First-principles data

r2SCAN shifted to the HSE06 gap + spin-orbit coupling gives LaC₂AtO₆ (C2/c) a direct optical absorption onset E_onset at 1 μm⁻¹ of 3.46 eV, a calculated E_onset − E_g of 0.04 eV, a direct optical absorption onset E_onset at 10 μm⁻¹ of 5.17 eV, a direct optical absorption coefficient α at λ = 589 nm of 0.00 per μm and a theoretical maximum power conversion efficiency of a 0.5 μm thick solar cell from direct absorption of 1.4 %.

r2SCAN meta-GGA predicts that the LiCa₄B₃N₆ (100) surface (Im3̄m) has an E_vac − E_VBM of 2.36 eV.

PET-OMat-S (machine-learned potential) predicts that WTiC2 (Amm2) (remark: without LO-TO splitting) has a maximum zone-center phonon frequency (no LO-TO splitting) of 684 1/cm.

r2SCAN+rVV10 predicts that amorphous Zr39Te61 oxide (remark: a learned potential made the glass) has an optical dielectric constant of 4.35 and an ε_static of 17.3.

r2SCAN + spin-orbit coupling gives electrons in ZrTi₂Ni₂Pd₂As₄ (Pm) (remark: The undoped crystal's own electrons and holes change the coefficient by 10 μV/K or more up to 10²¹ per cm³ at 300 K, up to 10²¹ at 600 K and up to 10²¹ at 900 K, and the second set's often at heavier doping and lower temperature too. Those values hang on the overlap, and on giving electrons and holes the same relaxation time. r2SCAN can close a real gap) a peak thermoelectric power factor per relaxation time at room temperature of 6.0 ×10¹⁰ W/(m K² s), a peak thermoelectric power factor per relaxation time at 600 K of 7.5 ×10¹⁰ W/(m K² s) and a peak thermoelectric power factor per relaxation time at 900 K of 3.4 ×10¹⁰ W/(m K² s).

PET-MAD-S 1.6+D3(BJ) (machine-learned potential) gives coesite (SiO2) (C2/c) a V/N of 11.3 Å³ per atom. As measured, SiO2 (C2/c) has a volume of 11.45 Å³/atom (diffraction).

r2SCAN meta-GGA predicts that Hf9Mo4Co (P63/mmc) has a d_NN(Hf–Co) of 2.54 Å, a shortest Mo–Mo bond length of 2.68 Å and a d_NN(Hf–Mo) of 2.89 Å.

r2SCAN meta-GGA gives ordered TiPdCuGa₀.₅Al₀.₅ (P4̄m2) a bulk modulus of 161 GPa.

HLE17 gives CsCl-type FeV (-3% biaxial (001) strain at constant perpendicular cell length) (remark: doubtful: the run may have ended in a false, metastable or unconverged electronic or spin state) a net magnetic moment μ of 0.63 μ_B/atom. Experiment gives unstrained FeV (Pm-3m) a net moment of 0.41 μB/atom (roughly).

MACE-MPA-0 (machine-learned potential) predicts that FeAuF₆ (R3̄) (in the RuAuF₆ lattice) has a minimum optical phonon frequency ω_min at the Γ point (imaginary modes negative) of -82.92 1/cm.

r2SCAN+U gives FeBO₃ (Pnma) (T/K = 600) a lattice contribution to the thermal conductivity parallel to a of 5.7 W/m·K, a lattice thermal conductivity along [010] of 5.6 W/m·K and a κ_lat (c axis) of 5.0 W/m·K.

r2SCAN+rVV10 predicts that a film of Al(100) (Fm3̄m) on AgCuS(010) (Cmcm) has a closest atomic contact across the interface of 2.32 Å and an interfacial dipole energy of -0.791 eV.